First-principles data

* Heusler SnNi2Sc: SCAN volume 14.8 Å³/atom; vs measured: volume = 15.10 Å³/atom (diffraction)
* Re2Al3Si in P4mm: r²SCAN volume 13.9 Å³/atom
* UCrO6 in P42/m: r²SCAN+U volume 17.2 Å³/atom
* Li3B2I in P63/mmc: r²SCAN volume 22.2 Å³/atom
* purple plague (Al2Au), +1% biaxial strain in the (001) plane: r²SCAN volume 18.2 Å³/atom; vs measured: unstrained Al2Au (Fm-3m): volume = 18.00 Å³/atom (diffraction)
* Ga2Ti in I4/mmm: r²SCAN+SOC volume 16.0 Å³/atom
* Zn9Lu2La in R-3m: r²SCAN volume 17.8 Å³/atom
* KCrTi2O6 in C2/m: r²SCAN+U volume 12.6 Å³/atom